Computed values

According to DFT (r2SCAN), Li2Al2SeS3 [C2] has an electron effective mass m* of 0.43 mₑ.

According to DFT (r2SCAN), YZnSn$_{2}$ [#129] has an imaginary part of the interband dielectric function at 0.5 eV of 77, an imaginary part of the interband dielectric function at 0.75 eV of 31, an imaginary part of the interband dielectric function at 1 eV of 21, an imaginary part of the interband dielectric function at 1.25 eV of 16, an imaginary part of the interband dielectric function at 1.5 eV of 19 and an imaginary part of the interband dielectric function at 2 eV of 24.

At the DFT (r2SCAN) level, AcFeTh$_{2}$N$_{5}$ [#140] shows an atomic volume of 14.9 Å3/atom.

At the DFT (r2SCAN) level, TiGeSi [#63] shows a λ × mean-squared phonon energy of 183 meV² and an ω$_{log}$ (r2SCAN, with any SOC correction) of 27.1 meV.

According to r2SCAN+U+rVV10, Co$_{2}$TaSbO$_{6}$ [#147] has a maximum local moment m$_{max}$ of 2.59 μB, a spontaneous magnetization of 0.00 T and an E(lowest non-FM order) − E(FM) of -3 meV per magnetic atom.

According to DFT (r2SCAN), WCrRuPt [#47] has a W 5d orbital occupancy per atom of 4.8, a W 5d-band center vs. E$_{F}$ (occupied states) of -3.25 eV, a Cr 3d orbital occupancy per atom of 5.0, a Cr 3d-band center vs. E$_{F}$ (occupied states) of -2.17 eV, a Ru 4d orbital occupancy per atom of 7.3 and a Ru 4d-band center vs. E$_{F}$ (occupied states) of -2.99 eV.

According to r2SCAN+rVV10, EuAgBi [#194] has a main component V$_{zz}$ of the EFG tensor at Bi of -33.3 ×10²¹ V/m², a η$_{Q}$(Bi) of 0.00, a magnitude of C$_{Q}$(Bi) of 340 MHz and a highest pure quadrupole resonance frequency of bismuth of 56.7 MHz.

At the r2SCAN+rVV10 with HSE06 band edges level, the magnesium chloride (0001) [P-3m1]/zirconia(111) [Fm-3m] heterojunction shows a barrier height for holes going from MgCl$_{2}$ to ZrO$_{2}$ of -1.57 eV and a barrier height for electrons going from ZrO$_{2}$ to MgCl$_{2}$ of 0.436 eV.

According to r2SCAN+rVV10, Ge$_{3}$SbTe$_{6}$ [#11] has a main component V$_{zz}$ of the EFG tensor at Sb of -8.29 ×10²¹ V/m², a η$_{Q}$(Sb) of 0.61, a magnitude of C$_{Q}$(Sb) of 109 MHz and a highest pure quadrupole resonance frequency of antimony of 30.7 MHz.

At the r2SCAN+SOC level, the (101) surface of Zr4Ru [I4/m] (12.1 Å film) shows a density of states within about 0.2 eV of the Fermi energy of 1.008 states/eV per atom.

At the DFT (r2SCAN) level, Sc$_{3}$GeN$_{2}$ [#194] (at 6 GPa) shows a cell length a of 3.187 Å, a c of 18.50 Å, a ρ$_{calc}$ of 4.808 g/cc and an average nearest-neighbor distance of 2.298 Å.

According to r2SCAN+U, barium nickel tantalate [#164] has a Ni-projected spin moment magnitude from a calculation with spin-orbit coupling of 1.74 μB.

At the PBEsol+DMFT level, Pd$_{6}$CuNiZn$_{4}$ [#139] shows a long-time d-shell moment in the paramagnet (maximum over sites) of 0.770 μB and a largest unscreened (instantaneous) d-shell local moment of 1.015 μB.

At the r2SCAN on a learned potential's paths level, Cu diffusing interstitially in bismuth copper oxytelluride [#129] (ion charge: 1, path: the easiest) shows a migration energy barrier of 0.10 eV.

According to DFT (LDA), Cs$_{2}$TaOBr$_{5}$ [#107] has an atomic volume of 29.7 Å3/atom.

According to DFT (r2SCAN), Ag$_{5}$In [#189] has a shear modulus of elasticity of 26.7 GPa, a Young modulus of 73.4 GPa, a Poisson's ratio of 0.37, a ρ$_{calc}$ of 10.1 g/cc, a bulk modulus of 97.4 GPa and an A^U of 0.48.

At the DFT (r2SCAN) level, the (011) surface of Y4Al2O9 [P21/c] (ending in O over O and Al) shows a theoretical E$_{g}$,surf of 3.23 eV.

According to r2SCAN+rVV10 shifted to the HSE06 gap, C12H20N2O2 [P-1] has a photon energy hν at the 1 per micron onset of direct absorption of 3.02 eV, a theoretical excess of the optical onset over the energy gap of 0.03 eV, a photon energy hν at the 10 per micron onset of direct absorption of 3.21 eV, a direct-transition absorption coefficient α(589 nm) of 0.00 per μm and a theoretical maximum power conversion efficiency of a 0.5 μm thick solar cell from direct absorption of 4.3 %.

According to DFT (r2SCAN), Sc$_{6}$Sn$_{2}$Sb [#189] has a spontaneous magnetization of 0.31 T and a spin polarization of the density of states at the Fermi level of -43 %.

At the DFT (r2SCAN) level, YMg$_{6}$Al [#38] shows a width of the energy range where the principal components of Re ε differ in sign of 0.00 eV and a mean imaginary dielectric constant ε₂ due to interband transitions at wavelengths of 800 to 2500 nm of 57.

At the DFT (r2SCAN) level, Cs3AuGe4 [Pmmn] shows an atomic volume of 36.7 Å3/atom. Experimentally, it has a volume of 35.69 Å³/atom (diffraction).

At the r2SCAN with spin–orbit coupling level, holes in Sr$_{3}$Al$_{2}$Ge$_{4}$ [#12] (remark: The undoped crystal's own electrons and holes change the coefficient by 10 μV/K or more up to 10¹⁹ per cm³ at 300 K, up to 10²⁰ at 600 K and up to 10²⁰ at 900 K, and the second set's often at heavier doping and lower temperature too. Those values, of which some even have their sign reversed, hang on the overlap, and on giving electrons and holes the same relaxation time. r2SCAN can close a real gap. HSE06 gives these bands no gap) shows an absolute Seebeck coefficient S(T = 900 K) at doping level N = 1e+18 cm⁻³ of -15 μV K⁻¹, an absolute Seebeck coefficient S(T = 900 K) at doping level N = 1e+19 cm⁻³ of -6 μV K⁻¹, an absolute Seebeck coefficient S(T = 900 K) at doping level N = 1e+20 cm⁻³ of 68 μV K⁻¹ and an absolute Seebeck coefficient S(T = 900 K) at doping level N = 1e+21 cm⁻³ of 79 μV K⁻¹.

According to DFT-PBEsol, BaEu$_{4}$Y [#123] has an aggregate shear-wave velocity V$_{S}$ of 1.240 km/s and an elastic-constant Debye temperature T$_{D}$ of 121.3 K.

According to DFT (r2SCAN), rhombohedral NaAsF6 [R-3] has an average second-order on-site IFC of Na atoms of 52 N/m, an average second-order on-site IFC of As atoms of 854 N/m and an average second-order on-site IFC of F atoms of 190 N/m.